Calculations on tetragonal CaAg4Ga2 (P42/mnm) with DFT-r2SCAN yield a Ga-site V_zz of 3.82 ×10²¹ V/m², an EFG asymmetry parameter η at the Ga site of 0.64, a magnitude of C_Q(Ga) of 15.8 MHz and a frequency of the uppermost Ga NQR line of 8.42 MHz.
With HSE06+SOC, we obtain for holes in beta-GaS (P63/mmc) a maximum power factor divided by relaxation time at 300 K of 7.8 ×10¹⁰ W/(m K² s) and a maximum power factor divided by relaxation time at 600 K of 18 ×10¹⁰ W/(m K² s).
Calculations on tetragonal Hf2CuGe (P4/mmm) with r2SCAN+SOC yield a D(E) averaged from about 0.2 eV below to about 0.2 eV above E_F of 0.691 states/eV per atom.
Calculations on tetragonal Ag5SbO4Se (P4/nmm) with TM yield a D(E) averaged from about 0.4 eV below to about 0.4 eV above E_F of 0.115 states/eV per atom.
Calculations on the (100) surface of Zr5Si4 (P41212) (ending in Si over half a plane of Zr and Zr2Si) with DFT-r2SCAN yield a specific surface energy of 2.0 J m-2.
With DFT-r2SCAN, we obtain for cubic BaZn3Sn4O12 (Im-3) a vibrational free energy at 50 K of 61 meV/atom, a vibrational free energy at 100 K of 59 meV/atom, a vibrational free energy at 200 K of 50 meV/atom, a vibrational free energy at 298 K of 32 meV/atom, a vibrational free energy at 600 K of -60 meV/atom and a vibrational free energy at 1000 K of -237 meV/atom.
Calculations on Fe2VAl (Fm-3m) with DFT-r2SCAN yield a high-frequency dielectric constant of 33.2, a vibrational part of the static dielectric constant of 38.9, an optical refractive index of 5.77, an optical birefringence of 0.000, a below-bandgap Fresnel reflectance of 0.496 and an electronic polarizability α_e of 9.88 Å³ per formula unit.
With vdW-DF3-opt2, we obtain for rhombohedral dithallium oxide (R-3m) a V/N of 23 A^3/atom. Experiment gives Tl2O (R-3m) a volume of 22.51 Å³/atom (diffraction).